Calculated properties

1. PoPBr [P3m1]: PET-MAD-S 1.6+D3(BJ) (machine-learned potential) (remark: without LO-TO splitting) highest phonon wavenumber at q = 0 (without LO–TO splitting) 304 1/cm
2. tetragonal GeO2(100) covered by cubic RuSe2(100), coincidence cell 2: r2SCAN+rVV10 ideal work of separation (W_sep) 0.725 J m-2, smallest cross-interface atomic separation 2.26 Å, interface dipole -1.06 eV
3. Yb3ScO6 [R-3]: DFT-r2SCAN enthalpy of formation -3.6 eV/atom
4. AgCdInS3 [Cm]: r2SCAN with spin–orbit coupling (remark: The undoped crystal's own electrons and holes change the coefficient by 10 μV/K or more up to 10¹⁸ per cm³ at 600 K and up to 10¹⁹ at 900 K, and the second set's often at heavier doping and lower temperature too. Those values, of which some even have their sign reversed, hang on the gap, and on giving electrons and holes the same relaxation time. r2SCAN usually makes a gap too narrow. HSE06 gives these bands a gap of 1.25 eV) intrinsic σ/τ at 600 K 0.018 ×10¹⁸ per Ω m s, intrinsic σ/τ at 900 K 0.21 ×10¹⁸ per Ω m s
5. MgHfF6 [R-3]: DFT-r2SCAN enthalpy of formation -4.0 eV/atom
6. NbMoNi6 [P-6m2], 1 + 1 superlattice: DFT-r2SCAN crystallographic density Dx 9.511 g/cc, mean NN distance 2.502 Å, unit cell dimension a 5.057 Å, unit-cell parameter c 4.266 Å, avg. distance from Mo to its 12 NNs 2.557 Å, avg. distance from Nb to its 12 NNs 2.568 Å
7. Na(110) on Sc2O3(110) (bixbyite structure): r2SCAN+rVV10 (remark: this method failed a lab check: a work of adhesion's change between two substrates) separation work 0.660 J m-2, min(W_sep, 2γ_metal) 0.526 J m-2, wetting angle 0 °
8. Ba3CdSb2O9 [P-3m1]: DFT-r2SCAN r2SCAN-calculated gap in the absence of spin-orbit effects 1.05 eV
9. V2ZnAl [P4/mmm]: DFT-r2SCAN (remark: The state that began with all its spins parallel has lost its moments, and lies 133 meV per spin above this order in r2SCAN, which is far less than parallel spins do in the model. So its spins don't follow the model, and none of these values can be relied on) AFM ordering temperature (TN) 1660 K, MFA critical temperature Tc 2140 K, Curie-Weiss temperature θCW -1940 K, magnon band width 740 meV, highest magnon speed 220 km/s, magnon velocity (minimum) 180 km/s
10. Tb2CoGa8 [P4/mmm]: DFT-PBEsol B0 88 GPa
11. CoCr(PO4)2 [P21/m]: r2SCAN+U stiffness coefficient c11 163 GPa, stiffness coefficient c12 21.9 GPa, stiffness coefficient c13 64.0 GPa, stiffness coefficient c22 155 GPa, stiffness coefficient c23 11.9 GPa, stiffness coefficient c33 191 GPa
12. VMo2CrO6 [R3]: DFT-PBEsol (remark: doubtful) largest on-site spin moment 0.224 Bohr magnetons
13. Sr2NiCu3Sn4 [P-4m2]: DFT-r2SCAN Sr 4d partial density of states at the Fermi level per eV per Sr atom 0.44, Ni 3d partial density of states at the Fermi level per eV per Ni atom 0.71, Cu 3d partial density of states at the Fermi level per eV per Cu atom 0.11, Sn 5s partial density of states at the Fermi level per eV per Sn atom 0.064, Sn 5p partial density of states at the Fermi level per eV per Sn atom 0.47
14. Sc2AuIn [P4/mmm]: BLYP minimum optical phonon frequency ω_min at the Γ point (imaginary modes negative) 56.96 1/cm
15. cubic LaAlO3(110)/tetragonal Cu2CdSnS4(001): r2SCAN+rVV10 with HSE06 band edges Ev(film) - Ev(substrate) -2.62 eV, Ec(film) - Ec(substrate) 1.18 eV
16. LiN3O4·2H2O [C2/c]: r2SCAN+rVV10 energy above the convex hull 154 meV per atom, energy of cohesion 3.76 eV/atom, crystallographic density Dx 1.92 g/cc
17. ScSbSe3 [R3m]: r2SCAN and r2SCAN+rVV10 (remark: signs depend on the cell's orientation) ionic Pockels coefficient r33 10.0 pm/V, ionic Pockels coefficient r22 -9.63 pm/V, ionic Pockels coefficient r51 -7.09 pm/V, ionic Pockels coefficient r13 0.64 pm/V
18. Ba3In2O6 [I4/mmm]: DFT-r2SCAN calculated E_gap 1.4 eV [expt.: band gap = 2.8 eV (tetragonal, powder)]
19. β-In2S3, point defect In_i, in the growth that favours it most: r2SCAN with HSE06 band edges (remark: further charges may be stable) energy of defect formation with the Fermi level at the gap centre -1.94 eV
20. Y6SbAs2S3 [C2/m]: DFT-r2SCAN Y 4d partial density of states at the Fermi level per eV per Y atom 0.53, Sb 5s partial density of states at the Fermi level per eV per Sb atom 0.004, Sb 5p partial density of states at the Fermi level per eV per Sb atom 0.13, As 4s partial density of states at the Fermi level per eV per As atom 0.003, As 4p partial density of states at the Fermi level per eV per As atom 0.079, S 3p partial density of states at the Fermi level per eV per S atom 0.062
21. MgAgZn2Se4 [I-42m]: PET-OMAD-S (machine-learned potential) minimum optical phonon frequency ω_min at the Γ point (imaginary modes negative) 54.89 1/cm
22. Cs2Bi2ZnS5 [Pnma]: r2SCAN+rVV10 shifted to the HSE06 gap long-wavelength index of refraction 2.57, optical dielectric constant 6.63, n at 589 nm 2.83, Δn(λ → ∞) 0.225, refractive-index anisotropy at 589 nm 0.389, threshold energy for direct absorption of 1 per micrometer 2.51 eV
23. NaGdTi16Ge14O48 [R3]: r2SCAN+U+rVV10 enthalpy of formation -2.5 eV/atom
24. AgMgF3 [R-3c], holes: r2SCAN with spin–orbit coupling (remark: The holes are so heavy that they may hop rather than move in bands, which the calculation assumes) S (900 K, doping 1e+18 cm⁻³) 952 μV/K, S (900 K, doping 1e+19 cm⁻³) 754 μV/K, S (900 K, doping 1e+20 cm⁻³) 556 μV/K, S (900 K, doping 1e+21 cm⁻³) 357 μV/K
25. C12H12O4 [P-1]: r2SCAN+rVV10 calculated E_gap 2.2 eV
26. ZrPtAl [P-62c]: DFT-r2SCAN ħω_ph at 50% of cumulative ρ(77 K) 11 meV
27. SrPd2In [P63/mmc], +1% uniaxial strain along [11-20]: WC mean density of states in a window of roughly ±0.2 eV centred on EF 0.487 states/eV per atom
28. CuRhSe2 [R-3m]: DFT-r2SCAN 3d-projected electron count per Cu site in the occupied bands 9.7, normalized first moment of the occupied Cu 3d projected density of states about the VBM -2.01 eV, 4d-projected electron count per Rh site in the occupied bands 8.0, normalized first moment of the occupied Rh 4d projected density of states about the VBM -2.55 eV, 4p-projected electron count per Se site in the occupied bands 4.5, normalized first moment of the occupied Se 4p projected density of states about the VBM -3.67 eV
29. alpha-SrSiO3: DFT-r2SCAN percentage change in lattice constant a for a volume change of 1% 0.42, axial strain εb (%) at a volume strain of 1% 0.42, linear strain along c (%) per 1% increase in volume 0.19
30. Zr3Co8Cu [R3m]: DFT-r2SCAN highest magnetic moment on any atom 1.70 Bohr magnetons, saturation magnetization 0.70 T, absolute value of the spin polarization at EF 49 %, energy gain of the FM state over the most stable alternative spin configuration 13 meV per magnetic atom
31. SnSi6C [Pm], -1.5% biaxial strain in the (100) plane: DFT-PBEsol (remark: doubtful) minimum optical phonon frequency ω_min at the Γ point (imaginary modes negative) 36.53 1/cm
32. Ta3WTe2S6 [Imm2]: r2SCAN+rVV10 normalized first moment of the occupied Te 5p projected density of states about EF -2.82 eV, 3p-projected electron count per S site in the occupied bands 4.4, normalized first moment of the occupied S 3p projected density of states about EF -3.63 eV